formula & symmetry & case & expt. & method & remark & result \\
\hline
CH6ClNO & Pbcm & - & - & r2SCAN+rVV10 & - & distance to the convex hull 302 meV per atom; atomization energy per atom 3.51 eV atom⁻¹; density 1.43 g/cc \\
SrPbFeTaO6 & F-43m & - & - & DFT (PBEsol) & not the ground state; without LO-TO splitting & highest phonon wavenumber at q = 0 (without LO–TO splitting) 817 cm^-1 \\
barium lanthanum neodymium nitride (Ba2LaNdN2) & P4mm & - & - & DFT (PBEsol) & - & DOS within ~0.4 eV of E_F 1.541 states/eV per atom; spin polarization near E_F 55.21 %; highest spin moment of any atom 2.733 μB \\
barium palladium platinum silicide (Ba2Pd6PtSi) & C2/m & - & - & DFT (r2SCAN) & - & shortest Pd–Si bond length 2.36 angstrom; shortest Pd–Pt bond length 2.69 angstrom; shortest Ba–Pd bond length 3.20 angstrom \\
La4IrPS2 & P2/m & - & - & r2SCAN+rVV10 & - & real permittivity ε′ at 633 nm 9.1; imaginary part of the dielectric constant at a wavelength of 633 nm 3.5 \\
Cd on a CdS (10-10) substrate & - & - & - & DFT (r2SCAN) & - & interface energy per unit area 0.46 J/m2 \\
AgBF4 & Pnma & - & - & hybrid DFT (HSE06) & - & theoretical minimum direct band gap 5.36 eV; theoretical energy gap including spin-orbit interaction 5.23 eV; theoretical minimum direct band gap with spin-orbit coupling 5.23 eV \\
P63mc InN (0001)A/I41/amd CaCrO4 (100) & - & - & - & r2SCAN+rVV10 & - & W_sep 0.976 J/m2; shortest interfacial contact distance 1.39 angstrom \\
NaTb(SO4)2·H2O(10-10) & P3121 & top layer O, then 3 O, from the bulk band edges & - & hybrid DFT (HSE06) & 4f levels left out & surface electron affinity 1.06 eV \\
scandium aluminum nitride (ScAlN2) & Pmc21 & interstitial hydrogen & - & hybrid DFT (HSE06) & - & (+/−) defect level above the top of the valence band 2.46 eV; (+/−) defect level below the bottom of the conduction band 1.76 eV \\
barium strontium titanium oxide (BaSr2Ti3O9) & P-3m1 & under uniaxial strain of +2.4% in the [11-20] direction, other dimensions fixed & - & PBEsol+U & - & theoretical bandgap 2.01 eV \\
strontium lutetium copper sulfide (SrLuCuS3) & Cmcm & antisite copper on the lutetium sublattice & - & DD-RSH-CAM & further charges may be stable & acceptor ionization energy (0/−) 0.90 eV; (0/−) defect level below the bottom of the conduction band 1.89 eV; (−/2−) defect level above the top of the valence band 1.47 eV; (−/2−) defect level below the bottom of the conduction band 1.32 eV \\
sodium calcium cesium chloride (NaCa2CsCl6) & R3 & - & - & HSE06+BSE & - & index of refraction n at a wavelength of 589 nm accounting for electron-hole attraction 1.813 \\
Ga5O3(BO3)3 & R-3c & temperature: 300 & - & Boltzmann equation in PET-MAD, on a structure that the potential relaxed and DFT didn't & - & average κ_L at 300 K (MLIP, BTE) 4.93 W m⁻¹ K⁻¹; lattice thermal conductivity along the most conductive direction at 300 K from the Boltzmann transport equation with a machine-learned potential 5.30 W m⁻¹ K⁻¹; min. principal κ_L (300 K, BTE, MLIP) 4.19 W m⁻¹ K⁻¹; lattice thermal conductivity anisotropy ratio κ_max/κ_min at 300 K (BTE, machine-learned potential) 1.27; isotopically pure mean κ_L at 300 K (MLIP, BTE) 4.96 W m⁻¹ K⁻¹; avg. phonon linewidth/frequency (300 K, BTE, ML potential) 2.16 % \\
B2 HfRu & - & - & volume = 16.90 Å³/atom (diffraction) & PET-OMat-S (machine-learned potential) & - & cell volume per atom 17.0 A^3/atom \\
RhAu8 intermetallic & I4/mmm & - & - & r2SCAN+rVV10 & - & DOS within ~0.2 eV of E_F 0.478 states/eV per atom \\
titanium arsenide (TiAs) & P63/mmc & +4.5% [11-20] uniaxial strain & - & PBEsol+DMFT & - & largest long-lived d-shell local moment in the paramagnetic state 0.131 μB; maximum instantaneous local moment of a d shell 1.619 μB; quasi-particle mass in units of the bare band mass 1.211 \\
radium manganese thorium sulfide (Ra3MnThS6) & R-3c & - & - & r2SCAN+rVV10 & - & total magnetic moment per atom 0.00 μB/atom \\
MgRuIr6 & P4/mmm & - & - & DFT (r2SCAN) & - & cell volume per atom 14.2 A^3/atom \\
magnesium cadmium rhodium germanide (Mg3CdRh4Ge2) & Cm & - & - & DFT (r2SCAN) & - & density 7.235 g/cc; mean nearest-neighbor separation 2.546 angstrom; lattice parameter along the a axis 8.854 angstrom; b 5.629 angstrom; lattice parameter c 7.543 angstrom; cell angle beta (conventional cell) 115.0 ° \\
lithium zinc gallium sulfide (LiZn2GaS4) & I-42m & - & - & r2SCAN+D4 & - & ε(0) 7.9 \\
NbNOF6(113) & P42cm & - & - & r2SCAN+rVV10 & - & surface formation energy 0.21 J/m2 \\
SrAgGaAl2 & Imm2 & - & - & DFT (r2SCAN) & - & plasma frequency ω_p 5.25 eV; √⟨v_F²⟩ 8.27 ×10⁵ m/s; ρ·λ 15.1 ×10⁻¹⁶ Ω m²; smallest principal plasma frequency 5.01 eV; largest principal plasma frequency 5.55 eV; ρλ along the most favorable axis 13.5 ×10⁻¹⁶ Ω m² \\
Ba4SrO5 & I4/m & - & - & DFT (r2SCAN) & - & lowest zone-center optical phonon frequency (negative if imaginary) 71.57 cm^-1; orientationally averaged electronic relative permittivity ε_r,∞ 3.830; long-wavelength refractive index n_∞ averaged over polarisation directions 1.957; Δn (n_e − n_o) 0.004 \\
silver copper tantalum sulfide (AgCu2TaS4) & P-42m & absolute temperature 300 K & - & DFT (r2SCAN) & - & κ_ph 3.3 W m⁻¹ K⁻¹; lattice thermal conductivity without isotope scattering 3.3 W m⁻¹ K⁻¹; phonon thermal conductivity κ_ph in grains of size 100 nm 1.7 W m⁻¹ K⁻¹; lattice thermal diffusivity α_L 2.0 mm²/s; volumetric heat capacity at constant volume 1.64 MJ/(m³ K); heat-capacity-weighted anharmonic phonon linewidth as a percentage of frequency 3.1 \\
C21H28N2O6 & P1 & - & - & hybrid DFT (HSE06) & - & theoretical minimum direct band gap 3.51 eV; theoretical energy gap including spin-orbit interaction 3.44 eV \\
MgTiAuCu intermetallic & F-43m & - & - & DFT (PBEsol) & - & bulk elastic modulus 123 GPa \\
uranium molybdenum silicide (U2Mo3Si4) & P21/c & (001) slab, top layer half a layer of Mo, then 2 Si, U, Mo, U, 2 Si, 2 Mo and 2 Si & - & DFT (r2SCAN) & - & work function 3.99 eV \\
AuIn2 (111) contact to SnSe2 monolayer & - & - & - & r2SCAN+rVV10 with HSE06 band edges & this method failed a lab check: a barrier's change between two contacts, against spectra & n-type SBH 0.045 eV; p-type SBH 1.39 eV \\
CrGeMoO6 & P42nm & - & - & r2SCAN + SOC & - & m_L(Cr) with spins along the c direction -0.028 μB; m_L(Mo) with spins along the c direction -0.042 μB; local orbital moment on Cr for spin quantisation along the a axis -0.026 μB; local orbital moment on Mo for spin quantisation along the a axis -0.032 μB \\
potassium copper arsenide (K3Cu3As2) & R-3m & - & - & DFT (r2SCAN) & - & in-plane (ab) hole effective mass 1.0 m_e; m_h* (∥ c) 3.3 m_e \\
Li4NiTaO6 & C2 & - & - & hybrid DFT (HSE06) & - & theoretical minimum direct band gap 2.44 eV; theoretical energy gap including spin-orbit interaction 2.19 eV \\